We ran SCAN on RuIr (space group P$\bar{6}$m2) (remark: doubtful) and found that its ⟨v$_{F}$⟩ is 5.902 10⁵ m/s.
When ordered Zr$_{0.75}$Ti$_{0.25}$O$_{2}$ (space group I$\bar{4}$2m) is calculated with r²SCAN, the ε$_{∞}$ is 5.26, the lowest zone-center optical phonon frequency is 103 cm⁻¹ and the max. Gamma-point phonon frequency (incl. LO/TO splitting) is 798 cm⁻¹.
When NaLuSi$_{2}$O$_{6}$ (space group C2/c) is calculated with r²SCAN, the ΔE$_{f}$ is -3.15 eV per atom.
We ran GGA-PBEsol on NaAg$_{2}$ (space group Fd$\bar{3}$m) and found that its lowest optical phonon frequency at Γ (imaginary shown as negative) is 63.51 cm⁻¹, its electron-phonon coupling strength λ is 0.181 and its electron MFP at 300 K is 27.18 nm.
When the (112) face of scheelite-type SrWO$_{4}$ is calculated with r2SCAN+rVV10, the surface energy per unit area is 0.79 J m⁻².
We ran r²SCAN on tetragonal La$_{2}$CoO$_{4}$ (space group I4/mmm) and found that its total magnetic moment per atom is 0.00 μB per atom.
We ran GGA-PBE on LaMnGa (space group Amm2) and found that its density ρ is 6.44 g/cm3, its E$_{hull}$ (compound itself excluded from the hull) is 178 meV per atom, its cohesive energy is 3.81 eV per atom and its density of states at the Fermi level is 0.73 per eV per atom.
When KSbCl2F2 (space group P21/m) is calculated with r²SCAN, the maximum phonon frequency ω$_{max}$ at the Gamma point (no NAC) is 535 cm⁻¹, the frequency of the most intense Raman mode in the 120–400 cm⁻¹ range is 238 cm⁻¹, the Raman efficiency of the most intense line between 120 and 400 cm⁻¹ is 312.9 10⁻⁹ per cm and steradian, the Raman efficiency summed over all non-longitudinal modes between 120 and 400 cm⁻¹ is 651.2 10⁻⁹ per cm and steradian and the fraction of the full spectrum's integrated Raman intensity due to the strongest line from 120 to 400 cm⁻¹ is 26 %.
When CsTlCu2Se2 (space group P4mm) is calculated with r²SCAN, the atomic volume is 25.6 Å³ per atom.
When BaCoAlO$_{4}$ (space group Pm) is calculated with r2SCAN+U, the density ρ is 4.48 g/cm3 and the E$_{hull}$ (compound itself excluded from the hull) is 58 meV per atom.
We ran r²SCAN on Li$_{2}$Sr$_{2}$MnN$_{4}$ (space group Cc) and found that its maximum local magnetic moment is 0.81 Bohr magnetons, its net magnetization is 0.09 T, its magnitude of the spin polarization at the Fermi level is 100 % and its E(lowest non-FM order) − E(FM) is 11 meV per magnetic atom.
In experiments on MoTe2 (P63/mmc), the electronic permittivity is 8.4 (2H, along c, from reflectance at 1.6 um, at liquid-nitrogen temperature). We ran r²SCAN on 2H-MoTe2 (space group P63/mmc) and found that its ε$_{∞}$ is 14.46, its wavenumber of the softest optical phonon is 17 cm⁻¹, its max. Gamma-point phonon frequency (incl. LO/TO splitting) is 291 cm⁻¹, its greatest of the three principal refractive indices is 4.26 and its maximum principal value of the molybdenum Born effective charge tensor is -1.13 e.
We ran GGA-PBE on Ta$_{2}$NbB$_{6}$ (space group R$\bar{3}$m) (remark: doubtful) and found that its near-Fermi-level density of states (DOS, window half-width ≈ 0.4 eV) is 0.324 states/eV per atom.
We ran RPBE on Ni$_{3}$In$_{2}$Se$_{2}$ (space group R$\bar{3}$m) (compare: mixture) and found that its GGA-RPBE atomic volume is 18.38 Å³ per atom and its formation energy computed using the RPBE functional is -0.266 eV per atom.
We ran r²SCAN on Ga$_{2}$AlSb$_{3}$ (space group Imm2) and found that its density ρ is 5.07 g/cm3, its E$_{hull}$ (compound itself excluded from the hull) is 3 meV per atom and its cohesive energy is 3.06 eV per atom.
We ran PBEsol, from the optical spectrum on Sr$_{3}$RhSi (space group P4/nmm) (wavelength: 633, thickness: 10) and found that its Drude plasma frequency is 2.08 eV.
We ran r²SCAN on Cu3Cl4 (space group P21/c) and found that its ΔE$_{f}$ is -0.65 eV per atom.
We ran HSE on Sr$_{5}$CaSn$_{3}$ (space group P3m1) and found that its calculated energy band gap is 0.91 eV.
Measurements on LuPd2Sn (Fm-3m) find a volume of 18.34 Å³/atom (diffraction). We ran r²SCAN on LuPd$_{2}$Sn (space group Fm$\bar{3}$m) and found that its atomic volume is 18.5 Å³ per atom.
We ran GGA-PBE on Si$_{3}$B$_{7}$C$_{3}$P$_{7}$ (space group R3m) and found that its ΔE$_{f}$ is -0.32 eV per atom.
When HfB2 (P6/mmm) at ambient pressure is measured, the resistivity is 10 μΩ cm. We ran r²SCAN on AlB2-type HfB2 (space group P6/mmm) (at 7.5 GPa) and found that its lowest optical phonon frequency at Γ (imaginary shown as negative) is 464.4 cm⁻¹, its phonon contribution to the basal-plane electrical resistivity at 300 K is 4.216 μΩ-cm, its c-axis electron-phonon resistivity at 300 K is 5.121 μΩ-cm, its electron-phonon coupling strength λ is 0.128 and its electron MFP at 300 K is 50.53 nm.
We ran r2SCAN fit to orders on NaCo2CrS4 (space group R-3m) (transition: Néel) and found that its Curie-Weiss temperature from energy mapping is -421 K.
We ran r2SCAN+rVV10 on HfTiInC (space group P6$_{3}$mc) and found that its hyperbolic bandwidth is 0.00 eV, its CIE 1976 a,b chroma is 5, its L* is 77, its CIELAB a* is -2, its color coordinate b* is 5 and its minimum plasma frequency over polarization directions is 1.83 eV.
We ran GGA-PBE on Ta2CN2 (space group Cmcm) and found that its density ρ is 12.14 g/cm3, its E$_{hull}$ (compound itself excluded from the hull) is 492 meV per atom, its cohesive energy is 7.38 eV per atom and its density of states at the Fermi level is 0.13 per eV per atom.
In experiments on MnO (Fm-3m), the ordered moment is 4.79 μB (for Mn). We ran r²SCAN on rock-salt MnO (space group Fm-3m) and found that its maximum local magnetic moment is 4.17 Bohr magnetons, its net magnetization is 0.00 T and its E(lowest non-FM order) − E(FM) is -116.5 meV per magnetic atom.
We ran AM05 on WCSi (space group I4mm) and found that its ΔE$_{f}$ is 0.39 eV per atom.
When PbS (Fm-3m) is measured, the smallest direct gap is 0.41 eV (rocksalt, 300 K, direct). We ran PBE+SOC on galena (PbS) (space group Fm$\bar{3}$m) and found that its calculated direct band gap is 0.221 eV.
Experimentally, MnFeO3 (bixbyite, Ia-3) has a density of 5.032 g/cm³ (X-ray). We ran r²SCAN on MnFeO3 (space group I4/m) and found that its density ρ is 4.30 g/cm3, its cohesive energy is 5.01 eV per atom and its density of states at the Fermi level is 0.259 per eV per atom.
As measured, SbO(AsO4) (P212121) has a volume of 14.04 Å³/atom (diffraction). When SbO(AsO$_{4}$) (space group Pnma) is calculated with r2SCAN+rVV10, the atomic volume is 12.9 Å³ per atom.
We ran GGA-PBEsol on CaPb$_{3}$Te$_{4}$ (space group Pm$\bar{3}$m) (remark: doubtful) and found that its average electronic part of the relative permittivity is 22.90 and its static refractive index n(0) averaged over directions is 4.785.
We ran r2SCAN+rVV10 on CsTlBi2S4 (space group P2/m) and found that its density ρ is 6.43 g/cm3, its E$_{hull}$ (compound itself excluded from the hull) is 12 meV per atom and its cohesive energy is 3.27 eV per atom.
When ordered TiNI$_{0.5}$Br$_{0.5}$ (space group Pmmn) is calculated with r²SCAN, the ΔE$_{f}$ is -1.48 eV per atom.